We ran r2SCAN on ZrAl3-type InPd3 and found that its ε2 at 3 eV excluding the intraband (Drude) term is 10 and its ε2 at 5 eV excluding the intraband (Drude) term is 5.9.
We ran r²SCAN+rVV10 on body-centered tetragonal In(001) on top of tetragonal Ta4N5(100), fit 3 and found that its ideal work of separation (W_sep) is 1.55 J m⁻², its minimum distance across the interface d_min is 2.45 Å and its Φ(In) − Φ(Ta4N5) is 0.604 eV.
We ran r²SCAN+U on Ba3Fe2PtO9 [P63mc] and found that its slope of Eg versus pressure is 9.8 meV/GPa, its calculated bandgap volume deformation potential αV is -1.24 eV, its calculated volume deformation potential of the minimum direct band gap is -1.24 eV, its volume dependence of the magnetic moment, ∂ln m/∂ln V is 0.50 and its bulk modulus −V(∂P/∂V) is 127 GPa.
We ran r²SCAN+rVV10 on C3H7Br2NO2Pb [P21/c] and found that its n-type DOS effective mass is 0.80 m₀, its conduction band effective density of states Nc at 300 K is 1.8e+19 per cm³, its gap to the next-higher conduction band is 0.00 eV, its mh* is 0.56 m₀, its DOS effective mass m*_DOS (holes) is 1.2 m₀ and its effective density of states at the valence band edge at 300 K is 3.2e+19 per cm³.
When Mn2BaAsN2 [No. 2] is calculated with r2SCAN, the As quadrupolar coupling constant CQ (absolute value) is 49.7 MHz and the As NQR frequency ν_NQR (highest line) is 26.7 MHz.
Experimentally, K2Ca(CO3)2 (R-3m) has a bulk modulus of 46.9 GPa (single crystal, 295 K, single-crystal and powder synchrotron XRD in a diamond anvil cell). We ran HSE06 on K2Ca(CO3)2 [R-3m] and found that its bulk modulus K is 45 GPa.
When hole transport in calcium zinc molybdenum oxide Ca2ZnMoO6 [No. 14] is calculated with r²SCAN with spin–orbit coupling, the peak relaxation-time-normalized power factor at 300 K is 37 ×10¹⁰ W/(m K² s), the peak relaxation-time-normalized power factor at 600 K is 49 ×10¹⁰ W/(m K² s) and the peak relaxation-time-normalized power factor at 900 K is 49 ×10¹⁰ W/(m K² s).
We ran HSE06 on Co3Ga [Pmmn] and found that its calculated band-gap energy is 0.00 eV.